DFT results

According to r2SCAN, CdAlAsSe [No. 160] (remark: without LO-TO splitting) has a maximum zone-center phonon frequency (no LO-TO splitting) of 346 1/cm.

At the r2SCAN level, SrO2 [No. 63] (remark: without LO-TO splitting) shows a maximum zone-center phonon frequency (no LO-TO splitting) of 888 1/cm. Experimentally, SrO2 (I4/mmm) has a highest zone-centre phonon of 865 cm⁻¹ (powder, Raman).